Simulation summary

Crystal	Space group	Case	experimental value	Functional	Elastic-constant Debye temperature T$_D$ [K]
Sr2Al2Si2P5N	P1	-	-	PBEsol	388.9
InMoIr$_2$	P4/mmm, #123	-	-	PBEsol	356.5
SrZrO$_2$Se	P4mm, #99	-	-	PBEsol	339.1
Sc$_3$In$_2$GaN$_6$	P3m1, #156	-	-	optPBE-vdW	431.4
Sr$_2$SbBr	R$\bar{3}$m, #166	-	-	PBEsol	181.0
YCoAl$_2$	Cmcm, #63	-	-	r2SCAN	418.1
YTlGeCl6	P312	-	-	LDA	137.4
Ba$_4$Sb$_2$Sn$_2$AsP	Pm, #6	m/n superlattice, m = 1, n = 1	-	SevenNet-0 (machine-learned potential)	105.1
InAl$_5$N$_6$	P31m, #157	-	-	PBEsol	751.5
CaZn$_2$O$_3$	P6$_3$mc, #186	-	-	PBEsol	319.3
InTe	Immm	-	InTe (I4/mcm): Debye temperature = 169 K (single crystal, calorimetric, T^3 term of the specific heat)	PBEsol	208.5
Li$_4$SrAs$_2$	R$\bar{3}$m, #166	-	-	PBEsol	391.6
ZnHfNbC	P2/m, #10	-	-	r2SCAN	341.7
AlSc$_2$Zr	P4/mmm, #123	-	-	PBEsol	399.1